- ZrAu4Al2 (Pnma): r²SCAN E_hull 36 meV/atom, cohesive energy of the solid 4.28 eV per atom, electronic density of states at the Fermi level N(E_F) 0.36 per eV per atom, Sommerfeld constant without mass enhancement 5.88 mJ/(mol K²), density 12.38 g/cc, formation energy E_f calculated with spin–orbit coupling (SOC) -0.514 eV per atom
- AgIn2 with 2/8 of the Ag sublattice occupied by Co and 2/16 of the In sublattice by Bi: r²SCAN (remark: it fails the test of stability) (V_compound − V_elements)/V_elements -6.66 %, Δ_fH 0.0160 eV/atom, formation energy relative to competing phases 0.053 eV/atom
- Co4Pd3Ni3 (P3m1): PBEsol+DMFT linear specific heat coefficient γ 238.7 mJ/(mol K²)
- Rb2Fe2US4 (C2/m): r²SCAN E_hull 52 meV/atom, cohesive energy of the solid 4.36 eV per atom, electronic density of states at the Fermi level N(E_F) 0.22 per eV per atom, Sommerfeld constant without mass enhancement 4.68 mJ/(mol K²), density 5.07 g/cc, formation energy E_f calculated with spin–orbit coupling (SOC) -1.232 eV per atom
- chalcopyrite silver gallium selenide (AgGaSe2) (I-42d): r2SCAN+rVV10 phonon entropy S_ph(50 K) 32.0 J/(mol K), phonon entropy S_ph(100 K) 70.4 J/(mol K), phonon entropy S_ph(200 K) 126.4 J/(mol K), phonon entropy S_ph(298 K) 163.6 J/(mol K), phonon entropy S_ph(600 K) 231.6 J/(mol K), phonon entropy S_ph(1000 K) 282.0 J/(mol K) [expt.: standard entropy 159.6 J/(mol K) (298 K, EMF)]
- Sr3BiO5 (P1): PET-MAD, harmonic, on a structure that the potential relaxed and DFT didn't first phononic band gap edge ratio from a machine-learned interatomic potential (upper/lower, 1 when there is no gap) 1.04, zero-point vibrational energy (ZPVE) from a machine-learning interatomic potential 47.4 meV/atom, S_vib (298 K, MLIP) 243.9 J/(mol K)
- BaZnGa2 (R-3m): r²SCAN E_hull 96 meV/atom, cohesive energy of the solid 2.67 eV per atom, electronic density of states at the Fermi level N(E_F) 0.46 per eV per atom, Sommerfeld constant without mass enhancement 4.32 mJ/(mol K²), density 5.64 g/cc
- cubic K2SiH6 (Fm-3m): LDA (remark: doubtful) mean coefficient of linear thermal expansion at room temperature 32.23 ppm/K, Grüneisen coefficient at a temperature of 300 K 1.549, heat capacity at constant pressure (300 K) 107.82 J/(mol K), entropy at 298.15 K 117.54 J/(mol K)
- ilmenite-type calcium stannate (CaSnO3): r2SCAN, quasi-harmonic to first order, at constant pressure, with the electrons' part, if any constant-pressure heat capacity C_p at room temperature computed with the r2SCAN functional 98.5 J/(mol K)
- Zr7TiCo2Ag6 (I4mm): PBEsol+DMFT linear specific heat coefficient γ 54.78 mJ/(mol K²)
- Ti8CrBi2 (Immm): r²SCAN E_hull 91 meV/atom, cohesive energy of the solid 4.19 eV per atom, electronic density of states at the Fermi level N(E_F) 0.66 per eV per atom, Sommerfeld constant without mass enhancement 17.2 mJ/(mol K²), density 7.09 g/cc, formation energy E_f calculated with spin–orbit coupling (SOC) -0.029 eV per atom
- 55SiO2–45MgO glass (mol%): r2SCAN+rVV10 (remark: a learned potential made the glass) vibrational entropy (300 K) 1.78 k_B per atom, zero-point energy per atom 92.9 meV/atom
- CrCl3 (chromium(III) chloride) (C2/m): r2SCAN+U+rVV10 phonon entropy S_ph(50 K) 10.0 J/(mol K), phonon entropy S_ph(100 K) 33.2 J/(mol K), phonon entropy S_ph(200 K) 78.8 J/(mol K), phonon entropy S_ph(298 K) 112.8 J/(mol K), phonon entropy S_ph(600 K) 178.8 J/(mol K), phonon entropy S_ph(1000 K) 228.8 J/(mol K) [expt.: standard entropy 123 J/(mol K) (298.15 K, evaluated compilation)]
- CoIr2Si4 (C2/m): PBEsol+DMFT linear specific heat coefficient γ 10.178 mJ/(mol K²)
- NiFe2(PO4)3 (R-3c): r2SCAN+U phonon entropy S_ph(50 K) 18 J/(mol K), phonon entropy S_ph(100 K) 74 J/(mol K), phonon entropy S_ph(200 K) 198 J/(mol K), phonon entropy S_ph(298 K) 306 J/(mol K), phonon entropy S_ph(600 K) 553 J/(mol K), phonon entropy S_ph(1000 K) 763 J/(mol K)
- La2ScPd3Ga4 (P-4m2): r²SCAN E_hull 83 meV/atom, cohesive energy of the solid 4.35 eV per atom, electronic density of states at the Fermi level N(E_F) 0.71 per eV per atom, Sommerfeld constant without mass enhancement 16.7 mJ/(mol K²), density 7.43 g/cc